First-principles data

compound; symmetry; case; method; remark; result; experimental value
cesium trivanadate; P21/m; electrons in the conduction band; r2SCAN with spin–orbit coupling; -; "highest power factor over relaxation time (300 K) 6.5 ×10¹⁰ W/(m K² s); highest power factor over relaxation time (600 K) 11 ×10¹⁰ W/(m K² s); highest power factor over relaxation time (900 K) 12 ×10¹⁰ W/(m K² s)"; -
YNa2Ba; P4/mmm; lattice parameters set to BaCa2Y values; MACE-MPA-0 (machine-learned potential); "doubtful: it relaxed to a cell whose proportions differ from the given one's by over 8%; without LO-TO splitting"; highest zone-center phonon 130 cm-1; -
Cr3Se2S2; C2/m; -; HSE06 hybrid DFT; -; calculated band gap 0.0 eV; -
Cs2In2Te6O16; P-1; -; HSEsol; -; volume 18 Å³/atom; volume 17.95 Å³/atom (298 K, diffraction)
cubic barium chloride; Fm-3m; -; r2SCAN+rVV10; -; "electron density of states mass 2.0 m_e; effective density of conduction states at 300 K 7.3e+19 per cm³; distance to the next conduction band 0.43 eV; hole mass 1.4 m_e; hole density of states mass 5.0 m_e; effective density of valence states at 300 K 2.8e+20 per cm³"; -
BiErCl6; C2; -; HSE06+D3; -; formation energy -1.8 eV/atom; -
cubic double perovskite strontium aluminum tantalate; -; pressurized to 5 GPa; DFT (PBEsol); -; lowest optical phonon at the zone centre (negative if imaginary) -50.68 cm⁻¹; -
In5AlSb6; P31m; -; HSE06 hybrid DFT; -; calculated band gap 0.6 eV; -
La2Cu2O2TeS; P4mm; O vacancy, in the growth that favours it most; r2SCAN with HSE06 band edges; further charges may be stable; formation energy with Fermi level in mid gap 2.83 eV; -
Ag2Ba2TeSeF2; P4mm; -; r2SCAN meta-GGA; -; isochoric specific heat at 298 K 0.262 J/(g K); -
Pt2Y6Te3Se; C2/m; -; r2SCAN+rVV10; -; volume 27 Å³/atom; -
half-Heusler LuNiSb; F-43m; holes; HSE06 with spin–orbit coupling; -; "highest power factor over relaxation time (300 K) 6.2 ×10¹⁰ W/(m K² s); highest power factor over relaxation time (600 K) 20 ×10¹⁰ W/(m K² s); highest power factor over relaxation time (900 K) 37 ×10¹⁰ W/(m K² s)"; -
Ge4Sn2SeTe5; Cm; -; HSE06 hybrid DFT; doubtful: the cells may differ in a second way, such as a distortion that only some of them made, so their differences needn't come from the stated change; electron effective mass 0.15 m_e; -
IrCaSr2O6; Fm-3m; 193Ir Mössbauer effect; r2SCAN meta-GGA; -; isomer shift against Ir metal (Ir) 1.25 mm/s; -
In2NiLa5; Pbam; -; r2SCAN meta-GGA; -; "permittivity at 633 nm (ε1) -2.2; permittivity at 633 nm (ε2) 18"; -
Ni14MoNb; P4/mmm; -; r2SCAN meta-GGA; -; "resistivity times mean free path along worst axis 24.9 ×10⁻¹⁶ Ω m²; spin polarisation of current 6 %"; -
YSi3N5; P212121; substitutional oxygen on the nitrogen site (ON), 4a (0.18, 0.7, 0.7); HSE06 hybrid DFT; -; "transition level above valence band (+1/-1) 4.02 eV; transition level below conduction band (+1/-1) 1.13 eV"; -
Ag3Au4Ga4; P-1; -; r2SCAN meta-GGA; -; "states at the Fermi level per eV per atom of its element (Ag 4d) 0.058; states at the Fermi level per eV per atom of its element (Au 5d) 0.094; states at the Fermi level per eV per atom of its element (Ga 4s) 0.13; states at the Fermi level per eV per atom of its element (Ga 4p) 0.34"; -
Bi2Sr4S; Cmce; -; HSE06 with spin–orbit coupling; -; "undoped conductivity over relaxation time (a, 300 K) 3.5e-06 ×10¹⁸ per Ω m s; undoped conductivity over relaxation time (a, 600 K) 0.0043 ×10¹⁸ per Ω m s; undoped conductivity over relaxation time (a, 900 K) 0.061 ×10¹⁸ per Ω m s; undoped conductivity over relaxation time (b, 300 K) 3.8e-06 ×10¹⁸ per Ω m s; undoped conductivity over relaxation time (b, 600 K) 0.0047 ×10¹⁸ per Ω m s; undoped conductivity over relaxation time (b, 900 K) 0.066 ×10¹⁸ per Ω m s"; -
NiPd2; I4/mmm; ferromagnetic; WC; -; "density of states within about 0.4 eV of the Fermi level 1.419 states/eV per atom; spin polarisation near the Fermi level -54.96 %; largest spin moment on one atom 0.884 μB"; -
InSr; Pmma; -; r2SCAN meta-GGA; -; "states at the Fermi level per eV per atom of its element (Sr 4d) 0.35; states at the Fermi level per eV per atom of its element (In 5s) 0.047; states at the Fermi level per eV per atom of its element (In 5p) 0.45"; -
BiMgK; P4/nmm; temperature: 900, bands: hse06, carriers: holes, doping: 19; perturbation theory (r2SCAN); -; electronic permittivity, as AMSET was given it 8.0; -
Y2SrSe4; Pnma; -; r2SCAN+rVV10; -; volume 28 Å³/atom; -
(1 1 3) Mo3Ti3B4 surface; Amm2; -; r2SCAN meta-GGA; -; surface energy 3.2 J/m2; -